Measurements on YPO4 (I41/amd) find a bulk modulus of 149 GPa (zircon, 300 K, synchrotron powder XRD). xenotime YPO4 (space group I41/amd) was studied in PET-OMAD-S (machine-learned potential), where its incompressibility equals 143 GPa.

Within HSE06, spinel Lu2CdSe4 is found to have a computed band gap of 1.51 eV.

thallium triiodide (space group R-3m) was studied in HSE06, where its computed band gap equals 1.83 eV.

Within PET-OMat, anharmonic (SCPH), on a structure that the potential relaxed and DFT didn't, SrBePH (space group P4/nmm) (temperature: 300) is found to have a lowest static phonon frequency in the supercell at room temperature (SCPH, machine-learned potential) of 60 cm^-1, a SCPH static frequency of the lowest cell-doubling phonon at room temperature with an MLIP of 60 cm^-1, an anharmonicity measure σ^A at room temperature (SCPH, MLIP) of 0.30, a F_vib(300 K, SCPH, MLIP) of 47.0 meV/atom and a temperature above which the structure is dynamically stable by SCPH with a machine-learning interatomic potential of 0.0 K.

Experimentally, LaF3 (P-3c1) has an optical gap of 10.1 eV (295 K, synchrotron VUV absorption edge). lanthanum fluoride (space group I4/mmm) was studied in r2SCAN, where its computed band gap equals 5.70 eV.

half-Heusler niobium iron antimonide (at 6 GPa) was studied in PET-OMAD-S (machine-learned potential), where its VRH shear modulus G equals 80.44 GPa, its VRH Young's modulus equals 213.0 GPa, its C11 equals 353.0 GPa, its C12 equals 126.0 GPa, its C44 equals 63.68 GPa and its Hill-averaged Poisson ratio equals 0.324.

Sc2CoSb2 (space group Pn-3m) was studied in r2SCAN, where its magnetization M equals 0.00 Bohr magnetons per atom.

In the lab, BaO (Fm-3m) shows a highest zone-centre phonon of 146 cm⁻¹ (infrared TO mode). Within r2SCAN, rock salt barium oxide (space group Fm-3m) (remark: without LO-TO splitting) is found to have a top zone-centre optical mode of 103 cm^-1.

tetragonal BaCu2S2 was studied in PBE, where its formation energy per atom equals -1.00 eV atom⁻¹.

Within r2SCAN, AgFeO3 (space group P4/mbm) is found to have a volume of 10.3 Å³/atom.

Within r2SCAN+D4, Hg2SO3F2 (space group P21/m) is found to have a volume of 19.2 Å³/atom.

ordered LiSrSb0.5P0.5 (space group P-6m2) was studied in HSE06, where its computed minimum direct band gap equals 1.84 eV.

Within PBEsol, RuCuAl2 (space group P4/mmm) is found to have a ρ(300 K) of 9.4 μΩ·cm.

YbU2ON2 (space group I4/mmm) was studied in r2SCAN, where its magnetization M equals 0.00 Bohr magnetons per atom.

sodium hydroxide (space group Pnma) was studied in PBE, where its rigidity modulus equals 4.8 GPa and its Young's modulus E equals 13 GPa.

A 2D form of 4H-tin disulfide (3 layers) was studied in PBE+D3(BJ), where its energy of cleavage equals 0.34 J/m2.

double perovskite LiBa2IO6 was studied in HSE06, where its computed minimum direct band gap equals 4.21 eV.

In the lab, SiC (6H, P63mc) at ambient pressure shows a hole mass of 1 m_e (single overall value). Within mBJ, silicon carbide (space group P3m1) (at 2.5 GPa) is found to have a hole effective mass mh* harmonically averaged over directions of 0.577 m_0.

In experiments on TiS2 (CdI2 type, P-3m1) at ambient pressure, the band gap is 0.3 eV (single crystal). titanium disulfide (space group I-42d) (at 0.5 GPa) was studied in r2SCAN, where its computed band gap equals 1.60 eV.

Within r2SCAN, Y4PdIn12 (space group Im-3m) is found to have a ρ of 7.46 g/cm3, an E_compound − E_competing phases of 34 meV/atom, a cohesive energy (E_coh) of 3.44 eV atom⁻¹ and an electronic DOS g(EF) of 0.22 per eV per atom.

Within r2SCAN, the (001) face of tetragonal double perovskite barium holmium tantalate is found to have a surface energy σ of 1.16 J/m2.

PdV4S8 (space group I-4m2) was studied in r2SCAN, where its magnetization M equals 0.47 Bohr magnetons per atom.

Within r2SCAN, MoGaGe (space group Fdd2) is found to have a ρ of 8.76 g/cm3, an E_compound − E_competing phases of 28 meV/atom, a cohesive energy (E_coh) of 4.25 eV atom⁻¹ and an electronic DOS g(EF) of 0.59 per eV per atom.

Within PET-MAD-S 1.6 (machine-learned potential), AuAg2Sn (space group P-3m1) is found to have a C44 of 22.31 GPa, a Hill-averaged Poisson ratio of 0.399, a polycrystalline longitudinal elastic wave velocity vl of 3.136 km s⁻¹, a polycrystalline transverse sound velocity of 1.286 km s⁻¹ and a θD from the mean sound velocity of 161.2 K.

RbTlPbO2 (space group C2/m) was studied in r2SCAN+rVV10, where its magnetization M equals 0.00 Bohr magnetons per atom.

K2IrBrF5 (space group Cmcm) was studied in r2SCAN (remark: the magnetic order is undecided), where its magnetization M equals 0.00 Bohr magnetons per atom.

Na2BeCoO4 (space group Pc) was studied in r2SCAN, where its ρ equals 3.19 g/cm3, its E_compound − E_competing phases equals 62 meV/atom and its cohesive energy (E_coh) equals 4.54 eV atom⁻¹.

Within r2SCAN, TlWO2F3 (space group P2_1) is found to have a formation energy per atom of -2.47 eV atom⁻¹.

In experiments on CdTiO3 (Pna21), the volume is 11.03 Å³/atom (diffraction). Within r2SCAN, cadmium titanate (space group Pmc2_1) is found to have a volume of 11.0 Å³/atom.

Within r2SCANh, Nd2TiO2Se3 (space group C222_1) (remark: 4f levels left out) is found to have a computed band gap of 1.17 eV.

Within r2SCAN, TaMo2 (space group I4/mmm) is found to have a DOS within ~0.2 eV of EF of 0.391 states/eV per atom and an average band velocity magnitude at EF of 8.487 10⁵ m/s.

Cs2Mg3Sn3O10 (space group C2/m) was studied in r2SCAN, where its ρ equals 5.17 g/cm3 and its cohesive energy (E_coh) equals 4.61 eV atom⁻¹.